Simulation summary

compound & space group & system & functional & result & experiment \\
\hline
cubic CaMgTl$_{2}$ & Fm$\bar{3}$m & - & r2SCAN & density ρ 7.57 g/cm³; energy relative to competing phases -26 meV per atom; cohesive energy per atom 2.32 eV per atom; total DOS at the Fermi energy 0.22 per eV per atom & - \\
2H-gallium phosphide & - & (10$\bar{1}$0)-oriented surface, 13.5 Å thick film & PBE+D3(BJ) & theoretical smallest direct gap 1.502 eV & GaP (P63mc): band gap = 2.19 eV (nanostructure, film, 10 K, photoluminescence excitation) \\
tetragonal YNbSi & P4/nmm & compare: mixture & LDA & volume V calculated within the local density approximation (LDA) 19.70 Å³/atom; LDA formation energy -0.678 eV per atom; highest LDA on-site magnetic moment 0.00 Bohr magnetons & - \\
hexagonal LaZnSi & P$\bar{6}$m2 & - & r2SCAN & atomic volume 22.6 Å³/atom & - \\